Calculated properties

compound, space group, case, theory, remark, result, experiment
Sc6Ge2BiSe3, "C2/m, #12", -, r²SCAN, -, bare plasma frequency ω_pl 2.92 eV; square root of the mean-square Fermi velocity 5.59 ×10⁵ m/s; ρ_0λ product 33.2 ×10⁻¹⁶ Ω m²; smallest principal plasma frequency 2.59 eV; maximum plasma energy ħω_p 3.25 eV; ρλ along the most favorable axis 27.6 ×10⁻¹⁶ Ω m², -
Be2Li2PAs, "P-6m2, #187", -, PET-OMat-S (machine-learned potential), -, compression modulus 50 GPa, -
AlAs, "F-43m, #216", -, dielectric-dependent hybrid r2SCAN, -, calculated band gap with SOC 2.27 eV, band gap 2.2 eV (0 K)
CoMn5S8, F-43m, -, r²SCAN, -, ε_2^inter(3 eV) 9.7; ε_2^inter(5 eV) 6.3, -
Sr3MnO5, C2/c, -, r2SCAN+U, -, average volume per atom 14.1 Å³ per atom, -
Rh7Mn, "Fm-3m, #225", -, r²SCAN, -, average volume per atom 13.7 Å³ per atom, -
ilmenite-type MgSnO3, R-3, -, r²SCAN, -, "ω_LO,max 693 cm^-1", -
Au4Ca3Ge2, "C2/m, #12", -, r²SCAN, -, bulk resistivity times mean free path along the axis where the product is largest 32.6 ×10⁻¹⁶ Ω m², -
Hf3NbO, Pm-3m, "neutral O vacancy, O-rich", r²SCAN, -, energy of formation 6.07 eV, -
V3Ir2CrO12, "Cmmm, #65", -, r2SCAN+U, -, heat of formation -1.92 eV per atom, -
PdRh4Ni, "P4/mmm, #123", -, r²SCAN, -, bare plasma frequency ω_pl 6.48 eV; square root of the mean-square Fermi velocity 3.95 ×10⁵ m/s; ρ_0λ product 5.21 ×10⁻¹⁶ Ω m²; smallest principal plasma frequency 5.65 eV; maximum plasma energy ħω_p 6.85 eV; ρλ along the most favorable axis 4.58 ×10⁻¹⁶ Ω m², -
ZrLiNaSe3, "C2/m, #12", (001) in-plane biaxial strain of +1.6%, HSE06, -, lowest q = 0 optical phonon frequency ν_opt (minus sign if imaginary) 44.33 cm^-1, -
RhMg2Si2, "C2/m, #12", -, HSE06, -, calculated band-gap energy 0.00 eV, -
CuErBaS3, "Cmcm, #63", -, r²SCAN, -, electron Fröhlich coupling constant 1.60; binding energy of the electron polaron 49 meV; polaron mass for electrons 0.79 m₀; valence-band Fröhlich constant 1.95; polaron binding energy for holes 60 meV; polaron effective mass m_p* (holes) 1.2 m₀, -
C49 ZrSi2, -, pressurized to 9 GPa, HSE06, without LO-TO splitting, ω_max(Γ) 482 cm^-1, -
V(SO4)2, C2/m, at 300 K, r2SCAN+U+rVV10, -, median group speed of heat-carrying modes in the direction of poorest heat conduction 1.4 km s⁻¹, -
AgNH3Br, "P21/m, #11", -, r2SCAN+rVV10 and r2SCAN, -, electron Fröhlich coupling constant 2.49; binding energy of the electron polaron 44 meV; polaron mass for electrons 0.64 m₀; valence-band Fröhlich constant 5.47; polaron binding energy for holes 101 meV; mean longitudinal optical phonon energy 17 meV, -
HfSe2, P-3m1, -, strained cells' stresses (r2SCAN+rVV10), -, longitudinal modulus used as AMSET input 68 GPa, -
CoBi3, P-3m1, "double counting: fixed, bands: r2scan, kelvin: 600", "r2SCAN+DMFT at 600 K with a fixed double counting, paramagnetic", -, DMFT spectral gap in the paramagnetic state 0.0 eV, "CoBi3 (Pnma): band gap 0 eV (a metal, no gap)"
Ni2Zr4H9, "P-1, #2", -, r²SCAN, -, Zr 4d contribution to N(E_F) in states per eV per Zr atom 0.69; Ni 3d contribution to N(E_F) in states per eV per Ni atom 0.67; H 1s contribution to N(E_F) in states per eV per H atom 0.013, -
Tl3Sc2US6, C2/m, -, r²SCAN, -, occupied U 5f band center relative to the valence band maximum -0.36 eV; per-atom electron population of the occupied S(3p) states 4.7; occupied S 3p band center relative to the valence band maximum -3.66 eV, -
MgSb2F12, "C2, #5", -, r2SCAN+rVV10, -, dE_g/dP -5.4 meV/GPa; calculated derivative of the band gap with respect to ln V 0.15 eV; calculated derivative of the smallest direct gap with respect to ln V 0.40 eV; bulk modulus 28.0 GPa, -
hexagonal ZnSe, -, -, r2SCAN+rVV10, -, average volume per atom 22.5 Å³ per atom, volume 22.39 Å³/atom (diffraction)
In5IrZr, "P4/mmm, #123", -, vdW-DF-C09, -, density of states within about 0.4 eV of the Fermi energy 0.442 states/eV per atom, -